Crystal & Symmetry & System & Theory & Remark & Result & expt. \\
\hline
AlB$_{2}$CoFe & Amm2 & - & r²SCAN & - & volume-normalised absorption cross-section of a small spherical particle in water over 400–700 nm 13 μm²/μm³; volume-normalised absorption cross-section of a small spherical particle in water over 700–1350 nm 6.6 μm²/μm³ & - \\
TiN & P63/mmc & - & r2SCAN+SOC & - & average volume per atom 10 Å³ per atom & TiN (Fm-3m): volume 9.49 Å³/atom (diffraction) \\
In$_{8}$Pd$_{3}$Sr$_{3}$ & Immm & - & r²SCAN & - & palladium 4d occupation number per atom 9.5; normalized first moment of the occupied Pd 4d projected density of states about E$_{F}$ -2.89 eV; indium 5s occupation number per atom 1.2; normalized first moment of the occupied In 5s projected density of states about E$_{F}$ -5.73 eV; indium 5p occupation number per atom 2.3; normalized first moment of the occupied In 5p projected density of states about E$_{F}$ -2.59 eV & - \\
BaCs$_{3}$I$_{8}$Rb$_{3}$ & R-3m & - & r2SCAN+rVV10 & - & distance to the convex hull 45 meV per atom; cohesive energy 3.03 eV/atom; density 3.60 g/cm³; formation energy with SOC -1.770 eV/atom & - \\
LiLuPdSi & F-43m & - & r²SCAN & - & distance to the convex hull 54 meV per atom; cohesive energy 4.39 eV/atom; density 8.28 g/cm³ & - \\
Sr3Ca3CoCu2Al3 & Cm & - & r²SCAN & - & average volume per atom 31 Å³ per atom & - \\
Nb$_{2}$Ru$_{3}$Sn$_{2}$ & R3m & - & r²SCAN & - & 1D u$_{rms}$(Nb) at 298 K 0.060 Å; 1D u$_{rms}$(Ru) at 298 K 0.057 Å; 1D u$_{rms}$(Sn) at 298 K 0.063 Å & - \\
sarcopside-type Fe$_{3}$O$_{8}$P$_{2}$ & - & - & Boltzmann equation in r2SCAN+U & - & wave-like tunneling fraction of the lattice thermal conductivity at 300 K from the Boltzmann transport equation with r2SCAN+U 8.86 %; mean fractional phonon linewidth ⟨Γ/ω⟩ at T = 300 K from r²SCAN+U 2.3 % & - \\
P21/m MoTe2(001) on P41212 TeO2(101) & - & - & r2SCAN+rVV10 & - & shortest interatomic distance across the interface 3.27 Å; potential step due to the interface dipole -0.09 eV & - \\
ordered CSi$_{0.5}$Ge$_{1.5}$ & Cm & - & GGA-PBEsol & - & lowest optical-branch frequency at the BZ center (negative for an imaginary mode) 86.08 cm-1 & - \\
OZn & P3m1 & +1.2% equibiaxial strain in (0001) & GGA-PBEsol & - & E$_{strained}$ − E$_{unstrained}$ 2.451 meV per atom; average in-plane stress (tensile positive) 2.774 GPa & - \\
NbPt2 on AlGaAs2(001) & - & - & r2SCAN with HSE06 band edges & this method failed its lab check & Φ$_{Bn}$ 0.79 eV; Φ$_{Bp}$ 0.95 eV & - \\